{"compound": "CsCl-type RuGa", "system": "compare: mixture", "method": "BEEF-vdW", "formation energy calculated with the BEEF-vdW functional [eV per atom]": -0.270, "standard deviation σ_BEEF of the formation energy E_f [eV per atom]": 0.113, "spread in the energy relative to the mixture of competing phases [meV per atom]": 35, "proportion of ensemble members predicting it to be more stable than the competing-phase mixture [%]": 44, "experiment": "formation enthalpy -70.8 kJ/mol (powder, high-temperature direct synthesis calorimetry)"}